How well do first-principles methods describe CdSb (Pbca)?

Debye temperature
- expt.: 180 K (orthorhombic, 80 K)
- calculated, r²SCAN+rVV10: 196 K

Electron mass
- expt.: 0.15 m_e (density-of-states)
- calculated, r²SCAN+rVV10: 0.16 m_e

Density
- expt.: 6.92 g/cm³ (orthorhombic)
- expt.: 6.98 g/cm³ (orthorhombic)
- calculated, PBEsol: 6.84 g/cm³
- calculated, LDA: 7.049 g/cm³
- calculated, r²SCAN: 6.61 g/cm³
- calculated, PBE: 6.422 g/cm³
- calculated, r²SCAN+rVV10: 6.74 g/cm³

Static dielectric constant
- expt.: 16.4
- calculated, r²SCAN+D3: 28.9
- calculated, r²SCAN: 29.8
- calculated, r²SCAN+D4: 29.2
- calculated, r²SCAN+rVV10: 29.1

Band gap
- expt.: 0.45 eV (300 K, quoted from Ermanis and Miller)
- expt.: 0.46 eV (298 K)
- expt.: 0.48 eV (orthorhombic)
- expt.: 0.5 eV
- calculated, r²SCAN: 0.36 eV
- calculated, vdW-DF2: 0.00 eV
- calculated, PBEsol: 0.00 eV
- calculated, LDA: 0.00 eV
- calculated, LC-ωPBE, on the r²SCAN+rVV10 structure: 4.31 eV
- calculated, r²SCAN+rVV10: 0.33 eV
- calculated, PBE: 0.00 eV
- calculated, rev-vdW-DF2: 0.00 eV
- calculated, PBE0: 1.08 eV
- calculated, G₀W₀@PBE, on the r²SCAN+rVV10 structure: 0.32 eV
- calculated, AM05: 0.00 eV
- calculated, HSE06: 0.53 eV
- calculated, CAM-B3LYP, on the r²SCAN+rVV10 structure: 2.65 eV
- calculated, PBE+D3: 0.00 eV

Volume
- expt.: 28.46 Å³/atom (diffraction)
- calculated, PBE0: 29.3 Å³/atom
- calculated, SCAN: 28.67 Å³/atom
- calculated, PBE: 30.28 Å³/atom
- calculated, SevenNet-l3i5 (machine-learned potential): 30.4 Å³/atom
- calculated, revPBE: 31.22 Å³/atom
- calculated, optB88-vdW: 29.98 Å³/atom
- calculated, HSE06: 29.39 Å³/atom
- calculated, MACE-MPA-0 (a learned potential that was trained on PBE), at its own relaxed structure and not DFT's: 30.34 Å³/atom
- calculated, vdW-DF-C09: 28.78 Å³/atom
- calculated, SevenNet-0 (machine-learned potential): 30.37 Å³/atom
- calculated, B3LYP: 31.42 Å³/atom
- calculated, r²SCAN: 29.41 Å³/atom
- calculated, PBEsol: 28.42 Å³/atom
- calculated, LDA: 27.58 Å³/atom

Formation energy
- expt.: -14.4 kJ/mol, or -0.0746 eV/atom (formation enthalpy, 298 K)
- expt.: -14.39 kJ/mol, or -0.07457 eV/atom (formation enthalpy)
- calculated, r²SCAN: -0.109 eV/atom
- calculated, MACE-MPA-0+D3(BJ) (machine-learned potential): 0.003 eV/atom
- calculated, HSE06: -0.104 eV/atom
- calculated, HSE06+D3: -0.043 eV/atom
- calculated, PBE0: -0.118 eV/atom
- calculated, PBE: -0.047 eV/atom
- calculated, LDA: -0.006 eV/atom
- calculated, r²SCAN0: -0.172 eV/atom
- calculated, OFR2: -0.067 eV/atom
- calculated, r²SCAN, corrected for spin-orbit coupling: -0.105 eV/atom
- calculated, PBEsol: -0.012 eV/atom
- calculated, r²SCANh: -0.132 eV/atom
- calculated, LAK: -0.151 eV/atom
- calculated, MACE-MPA-0 (a learned potential that was trained on PBE), at its own relaxed structure and not DFT's: -0.046 eV/atom